When AgAuPd2Sn (space group No. 156) is calculated with GGA-PBE, the density of states within about 0.2 eV of the Fermi energy is 0.402 states/eV per atom.

We ran GGA-PBEsol on WC-type NNb (+2% uniaxial strain along [11-20]) and found that its density of states within about 0.2 eV of the Fermi energy is 0.115 states/eV per atom, its orientationally averaged unscreened plasma frequency is 1.708 eV, its direction-averaged ρλ is 59.11 10⁻¹⁶ Ω m², its E_strain is 6.743 meV/atom and its σ_uniaxial (tensile > 0) is 9.703 GPa. In the lab, NNb (Fm-3m) shows a plasma energy of 8.89 eV (film, Drude-Lorentz fit to a published dielectric function).

We ran GGA-PBEsol on a free-standing 2D crystal of CuO2Pb and found that its density of states within about 0.2 eV of the Fermi energy is 0.242 states/eV per atom.

We ran DFT-LDA on Cr3Ge (space group Pm-3n) (on the lattice of Cr3Si) and found that its density of states within about 0.2 eV of the Fermi energy is 0.686 states/eV per atom and its largest atomic spin magnetic moment is 0.000 μB.